Calculations on free holes in Sr2MgSbAs (Cmc21) with r2SCAN+SOC yield a Seebeck coefficient at 300 K (doping 1e+18 per cm³) of 462 μV/K, a Seebeck coefficient at 300 K (doping 1e+19 per cm³) of 270 μV/K, a Seebeck coefficient at 300 K (doping 1e+20 per cm³) of 118 μV/K and a Seebeck coefficient at 300 K (doping 1e+21 per cm³) of 32 μV/K.
With HSE06+SOC, we obtain for BaAg2SiTe3Se (P1) a undoped conductivity over relaxation time (best conducting, 300 K) of 2.4e-05 ×10¹⁸ per Ω m s, a undoped conductivity over relaxation time (best conducting, 600 K) of 0.014 ×10¹⁸ per Ω m s, a undoped conductivity over relaxation time (best conducting, 900 K) of 0.14 ×10¹⁸ per Ω m s, a undoped conductivity over relaxation time (second, 300 K) of 2.1e-05 ×10¹⁸ per Ω m s, a undoped conductivity over relaxation time (second, 600 K) of 0.012 ×10¹⁸ per Ω m s and a undoped conductivity over relaxation time (second, 900 K) of 0.13 ×10¹⁸ per Ω m s.
With r2SCAN, we obtain for Li3Au4Al (I4/mmm) a calculated band gap with spin-orbit coupling of 0.00 eV.
With r2SCAN, we obtain for Ba3CaPt (Pm-3m) a wavelength (dip in reflectance) of 460 nm and a reflectance (dip in reflectance) of 20 %.
Calculations on BaSrMnCu2As2O2 (I4mm) with r2SCAN yield a site moments (Mn) of 3.64 μB, a site moments (Cu) of -0.06 μB and a site moments (O) of 0.04 μB.
Calculations on Ti6Cr6SnGe5 (P-62m) (double counting: fixed, bands: pbesol, kelvin: 600) with PBEsol+DMFT at 600 K with a fixed double counting yield a magnetic ions' share of the states at the poorer edge of the gap by DMFT, taken as 0 if there is no gap or a wide band sets it of 0.00 %.
Calculations on MgCdTe2 (Cm) with r2SCAN and r2SCAN+rVV10 yield a highest polar longitudinal frequency of 279 cm-1.
Experiment gives Gd2W2O9 (P21/c) a formation enthalpy of -3795 kJ/mol (298 K). With r2SCAN, we obtain for Gd2W2O9 (Cmcm) an energy above hull of 58 meV/atom, a cohesive energy of 6.73 eV/atom, a density of 8.40 g/cm³ and a formation energy with spin-orbit coupling of -2.912 eV/atom.
Calculations on Cu2CdSiSe3S (Cm) with r2SCAN yield a hole mass (at 5° from the normal to the bc plane) of 0.59 m_e, a hole mass (along b) of 0.95 m_e and a hole mass (at 5° from c) of 1.4 m_e.
Experimentally, PbMn7O12 (R-3) has an ordered moment of 3.64 μB (for Mn, the largest of three sites' main Fourier components, at 1.5 K, by neutron diffraction, on a powder). With r2SCAN, we obtain for PbMn7O12 (Im-3) a largest atomic moment of 3.36 μB, a magnetisation of 1.54 T and a size of the spin polarisation at Fermi level of 100 %.
Calculations on Rh2Cu3 (R-3m) with optB88-vdW yield an energy of formation of 0.2 eV/atom.
With r2SCAN, we obtain for ZrRhIn (Pnma) a plasma frequency of 3.00 eV, a rms Fermi velocity of 3.70 ×10⁵ m/s, a resistivity times mean free path of 21.5 ×10⁻¹⁶ Ω m², a lowest plasma frequency of 2.56 eV, a highest plasma frequency of 3.21 eV and a resistivity times mean free path along best axis of 18.9 ×10⁻¹⁶ Ω m².